Simulation summary

BaLa₂Cr₂O₇ (I4/mmm, no. 139), 600 K by r²SCAN+U -> κL 3.5 W m-1 K-1, isotopically pure lattice thermal conductivity 3.5 W m-1 K-1, lattice thermal conductivity κL for 100 nm grains 2.6 W m-1 K-1, lattice contribution to the thermal diffusivity 1.2 mm²/s, isochoric volumetric heat capacity 2.98 MJ/(m³ K), mode-heat-capacity-weighted average anharmonic linewidth as a percentage of frequency 4.8
CuIn₂PSe₂ (I4̄m2, no. 119), 600 K by r²SCAN+rVV10 -> κL 3.9 W m-1 K-1, isotopically pure lattice thermal conductivity 3.9 W m-1 K-1, lattice thermal conductivity κL for 100 nm grains 2.1 W m-1 K-1, lattice contribution to the thermal diffusivity 2.3 mm²/s, isochoric volumetric heat capacity 1.65 MJ/(m³ K), mode-heat-capacity-weighted average anharmonic linewidth as a percentage of frequency 6.9
LiNbO3-type ZnGeO3 (R3c), at 300 K by r2SCAN meta-GGA -> κL 10 W m-1 K-1, isotopically pure lattice thermal conductivity 11 W m-1 K-1, lattice thermal conductivity κL for 100 nm grains 6.2 W m-1 K-1, lattice contribution to the thermal diffusivity 3.2 mm²/s, isochoric volumetric heat capacity 3.26 MJ/(m³ K), mode-heat-capacity-weighted average anharmonic linewidth as a percentage of frequency 2.2
diopside (CaMgSi₂O₆) (C2/c, no. 15), 600 K by r2SCAN meta-GGA -> κ_lat (a axis) 3.6 W m-1 K-1, lattice thermal conductivity along the b axis 3.2 W m-1 K-1, κph ∥ c 5.8 W m-1 K-1
Na₄BiIn₃S₈ (R3̄m, no. 166), 300 K by r2SCAN meta-GGA -> κL 1.7 W m-1 K-1, isotopically pure lattice thermal conductivity 1.7 W m-1 K-1, lattice thermal conductivity κL for 100 nm grains 1.3 W m-1 K-1, lattice contribution to the thermal diffusivity 0.92 mm²/s, isochoric volumetric heat capacity 1.79 MJ/(m³ K), mode-heat-capacity-weighted average anharmonic linewidth as a percentage of frequency 4.6
KSnPS₄ (P2₁/c, no. 14), 300 K by r2SCAN meta-GGA -> κ_lat (a axis) 0.42 W m-1 K-1, lattice thermal conductivity along the b axis 0.48 W m-1 K-1, κph ∥ c 0.33 W m-1 K-1
AlNbO₄ (Pbcn, no. 60), 300 K by r2SCAN meta-GGA -> κL 6.1 W m-1 K-1, isotopically pure lattice thermal conductivity 6.1 W m-1 K-1, lattice thermal conductivity κL for 100 nm grains 5.0 W m-1 K-1, lattice contribution to the thermal diffusivity 2.1 mm²/s, isochoric volumetric heat capacity 2.90 MJ/(m³ K), mode-heat-capacity-weighted average anharmonic linewidth as a percentage of frequency 2.1; vs measured: AlNbO4 (C2/m): thermal conductivity = 2 W/(m K) (polycrystal, 90.6% dense, 298 K, laser flash with DSC heat capacity)
Pr4O4Se3 (Amm2), at 300 K by r2SCAN meta-GGA -> κ_lat (a axis) 5.3 W m-1 K-1, lattice thermal conductivity along the b axis 6.8 W m-1 K-1, κph ∥ c 2.9 W m-1 K-1
Ba₂Sc₂O₅ (Pnma, no. 62), 300 K by r2SCAN meta-GGA -> κ_lat (a axis) 3.5 W m-1 K-1, lattice thermal conductivity along the b axis 2.5 W m-1 K-1, κph ∥ c 2.8 W m-1 K-1
Cu₄MnSi₂S₇ (C2, no. 5), 300 K by r2SCAN meta-GGA -> κL 4.5 W m-1 K-1, isotopically pure lattice thermal conductivity 4.5 W m-1 K-1, lattice thermal conductivity κL for 100 nm grains 1.9 W m-1 K-1, lattice contribution to the thermal diffusivity 2.2 mm²/s, isochoric volumetric heat capacity 2.02 MJ/(m³ K), mode-heat-capacity-weighted average anharmonic linewidth as a percentage of frequency 3.2
orthorhombic perovskite YCoO₃, 600 K by r²SCAN+U -> κ_lat (a axis) 5.2 W m-1 K-1, lattice thermal conductivity along the b axis 5.0 W m-1 K-1, κph ∥ c 5.1 W m-1 K-1
AgScP₂O₇ (C2, no. 5), 600 K by r2SCAN meta-GGA -> κL 1.6 W m-1 K-1, isotopically pure lattice thermal conductivity 1.6 W m-1 K-1, lattice thermal conductivity κL for 100 nm grains 1.6 W m-1 K-1, lattice contribution to the thermal diffusivity 0.54 mm²/s, isochoric volumetric heat capacity 2.97 MJ/(m³ K), mode-heat-capacity-weighted average anharmonic linewidth as a percentage of frequency 6.6